Computed values

[SevenNet-l3i5 (machine-learned potential)] tetragonal Rh2IrSb [I4/mmm, tetragonal] (remark: doubtful: it relaxed to a cell whose proportions differ from the given one's by over 8%): energy of formation = -0.06 eV per atom
[r2SCAN] orthorhombic Co2Pt2NiAl5 [Amm2, orthorhombic], -1.2% uniaxial deformation along [010]: net moment = 0.19 μB per atom
[r2SCAN] tetragonal Sc3Rh2Pd [P4/mmm, tetragonal]: colour CIELAB (L*) = 73, colour CIELAB (a*) = 4, colour CIELAB (b*) = 21, colour CIELAB (C*) = 21
[r2SCAN] tetragonal ScTiCu4In2 [P4/mmm, tetragonal]: resistivity at 300 K = 15.0 μΩ cm
[r2SCAN] orthorhombic bismuth tantalate (BiTaO4) [Pnna, orthorhombic], neutral Ta vacancy (V_{Ta}), Ta-rich conditions: defect formation energy = 15.32 eV
[PET-OMat-S (machine-learned potential)] orthorhombic SrAs [Immm, orthorhombic]: lowest optical phonon at the zone centre (negative if imaginary) = 77.38 cm⁻¹
[r2SCAN] tetragonal CeIr2B2C [I4/mmm, tetragonal]: electrons per atom (filled shells, B 2p) = 2.4, band centre from the Fermi level (filled shells, B 2p) = -5.04 eV, electrons per atom (filled shells, C 2p) = 3.2, band centre from the Fermi level (filled shells, C 2p) = -3.96 eV
[r2SCAN] orthorhombic Y2RhPt [Pmc2_1, orthorhombic]: unscreened plasma energy of free electrons = 3.25 eV, least unscreened plasma energy over polarisations = 3.07 eV, lowest plasmon = 11.47 eV, plasmonic quality −ε1/ε2 at 633 nm = 0.01, sunlight absorbed by an opaque piece = 44 %, daylight through a 10 nm film = 25 %
[r2SCAN] monoclinic La4RuAu3 [Pm, monoclinic]: width of hyperbolic range = 0.00 eV, mean interband ε2 from 800 to 2500 nm = 40
[HSE06] double perovskite Sr2CeIrO6: calculated least direct gap = 1.33 eV [observed: band gap = 0.3 eV (activation fit to high-temperature resistivity)]
[PBEsol] Na2CdSnS4 [I-4] (remark: without LO-TO splitting): top optical phonon = 344 cm⁻¹
[r2SCAN] monoclinic Pd3Te4 [C2/m, monoclinic]: shear modulus = 24.7 GPa, Young's modulus = 67.0 GPa, Poisson ratio = 0.36, density = 8.33 g/cm³, hydrostatic bulk modulus = 76.1 GPa, universal anisotropy index = 0.29